Simulation summary

Task: estimate the r²SCAN+D4 result for RhGeTe$_4$ [#12].
Answer: bulk modulus B 54 GPa

Task: estimate the r²SCAN+rVV10 with HSE06 band edges result for carbon on the phosphorus site (C$_{P}$) in CdSbP [#5] (growth conditions giving the lowest defect formation energy).
Answer: energy of defect formation with the Fermi level at the gap centre 2.79 eV

Task: estimate the optB86b-vdW result for NaAsS$_2$ [#14].
Answer: calculated minimum direct energy gap 1.37 eV
In experiments on it, the band gap is 2.23 eV.

Q: What does HSE06+SOC give for orthorhombic PdS$_2$?
A: The undoped electrical conductivity over relaxation time along the a axis at 600 K is 0.0015 ×10¹⁸ per Ω m s, the undoped electrical conductivity over relaxation time along the a axis at 900 K is 0.044 ×10¹⁸ per Ω m s, the σ$_b$/τ (undoped, 600 K) is 0.0026 ×10¹⁸ per Ω m s, the σ$_b$/τ (undoped, 900 K) is 0.073 ×10¹⁸ per Ω m s, the relaxation-time-normalized electrical conductivity of the undoped crystal parallel to the c axis at 600 K is 0.0029 ×10¹⁸ per Ω m s and the relaxation-time-normalized electrical conductivity of the undoped crystal parallel to the c axis at 900 K is 0.081 ×10¹⁸ per Ω m s.